Task: estimate the G0W0 from r2SCAN (with r2SCAN's spin-orbit coupling added) result for AlZn₂AgTe₄ (space group I4̄2m).
Answer: calculated direct bandgap E_g,dir (G0W0 with SOC) 2.10 eV and calculated ΔE_g (direct minus fundamental, SOC-corrected G0W0) 0.00 eV

Q: What does HSE give for AgCu₅Ti₄ (space group Cmmm)?
A: The calculated energy band gap is 0.00 eV.

Q: What does N12 give for Ni₂Cu₂LiLa (space group P3̄m1) (+2% biaxial strain in the (10-10) plane)?
A: The volume per atom is 15.7 Å³ per atom.

Q: What does HSE give for Pt₄Y₃Ba₈O₁₈ (space group Pm3̄m)?
A: The size of the largest magnetic moment inside any platinum atomic sphere is 0.15 μ_B.

Task: estimate the r2SCAN+rVV10 result for Ba6SeS3Br2 (space group C2/m).
Answer: main component V_zz of the EFG tensor at Se -1.47 ×10²¹ V/m², quadrupole asymmetry parameter for selenium 0.06, main component V_zz of the EFG tensor at Br 0.45 ×10²¹ V/m², quadrupole asymmetry parameter for bromine 0.08, Br quadrupolar coupling constant C_Q (absolute value) 3.37 MHz and highest NQR transition frequency for Br 1.69 MHz

Q: What does r2SCAN+rVV10 give for the 1L-phosphorene/NbN (100) interface?
A: The unrelaxed work of separation W_sep is 1.41 J/m², the interfacial separation d_int is 2.77 Å, the work function Φ of the contact is 3.28 eV and the ΔE_vac on adding the sheet is 0.887 eV.

Q: What does r2SCAN+rVV10 with HSE06 band edges give for a PtTeS/HfSeS van der Waals heterostructure?
A: The conduction band offset of PtTeS with respect to HfSeS is -0.509 eV.

Q: What does HSE give for the Sb_Cd defect (site 2 of 2) in Hg₂Cd₂MgTe₅ (space group Cm) (1 in 6) (remark: doubtful)?
A: The calculated largest eigenvalue gap in the neighborhood of the Fermi level is 0.830 eV, the net magnetic moment of the simulation cell (spin only) is 0.500 μ_B and the maximum local spin moment is 0.194 μ_B.

Q: What does r²SCAN give for SrZnMnSe3 (space group Cmcm)?
A: The magnetic moment is 0.00 μB per atom.

Task: estimate the r2SCAN+rVV10 with HSE06 band edges result for the v_Mg defect in ZnCd₂MgSe₄ (space group I4̄) (in the growth that favours it most) (remark: further charges may be stable).
Answer: defect formation energy E^f for a mid-gap Fermi level 1.62 eV

Q: What does HSE give for the (112̄0) face of Pr₄NS₃Cl₃ (space group P6₃mc) (terminated by Cl (out of PrSCl), with PrS (out of PrSCl) and Pr₂NSCl beneath, from the bulk band edges) (remark: 4f levels left out)?
A: The surface EA is 2.41 eV.

Q: What does r2SCAN+rVV10 give for the (001) surface of GaAsSe (space group Pnma)?
A: The valence band maximum below the vacuum level is 5.46 eV.

Task: estimate the r²SCAN result for a random solid solution of Cu₂Zn₀.₅Fe₀.₅GeSe₄ (space group I4̄2m).
Answer: volume per atom 21.7 Å³ per atom

Q: What does rVV10 give for a freestanding sheet of In₃BiSb₂Te₉ (space group Cm) (1 layer) (remark: doubtful)?
A: The surface EA is 5.06 eV.

Task: estimate the HSE06 + spin-orbit coupling result for electrons in Li2Ga2GeS6 (space group Fdd2).
Answer: maximum power factor divided by relaxation time at 300 K 9.8 ×10¹⁰ W/(m K² s), maximum power factor divided by relaxation time at 600 K 15 ×10¹⁰ W/(m K² s) and maximum power factor divided by relaxation time at 900 K 15 ×10¹⁰ W/(m K² s)

Task: estimate the HSE result for a Hᵢ-Ti_Al pair in alpha-Al₂O₃ (space group R3̄c) (remark: shallow levels aren't counted).
Answer: maximum stable defect charge q 2 e and lowest stable charge state q_min -2 e

Task: estimate the r2SCAN+rVV10 result for InTeCl (space group P2₁/c).
Answer: convex hull distance ΔE_hull 1 meV/atom, cohesive energy (E_coh) 3.04 eV/atom, theoretical density 4.98 g/cm3 and spin-orbit-corrected formation energy per atom -0.878 eV/atom

Q: What does GAM give for a neutral Y vacancy (next to 5 Au and 2 Pt) in Y4PtAu3 (space group Pmm2) (32-atom cell)?
A: The electronic DOS in a window of about ±0.4 eV centered on the Fermi energy is 0.718 states/eV per atom.

Q: What does r2SCAN+U give for IrNiCa₂O₆ (space group P2₁/c)?
A: The hole mass along the b-axis is 2.8 mₑ, the effective mass of holes at 5° to the ab-plane normal is 3.7 mₑ and the hole eff. mass (5° from a) is 4.2 mₑ.

Task: estimate the r2SCAN+rVV10 result for Y6CrTe2 (space group P-62m).
Answer: maximum integrated spin magnetization within an atomic sphere 3.50 μ_B

Task: estimate the optB86b-vdW result for LiNa₅TePo₂ (space group Imm2).
Answer: electron band mass 0.17 mₑ

Task: estimate the r²SCAN result for Rh₄NiSr₂As₃ (space group P4̄m2).
Answer: magnetic moment 0.10 μB per atom

Q: What does MS-B86bl give for the (110) face of W₄V₅Nb (space group P4/mmm) (4.3 Å film) (remark: doubtful: it includes the strain energy of another functional's geometry)?
A: The specific surface energy is 3.00 J/m².

Q: What does HSE give for MoP₂ (space group Cmc2₁) (+0.8% biaxial strain in the (001) plane)?
A: The calculated energy band gap is 0.00 eV.
Experimentally, unstrained MoP2 (orthorhombic Cmc21) has a band gap of 0 eV (metallic, no gap).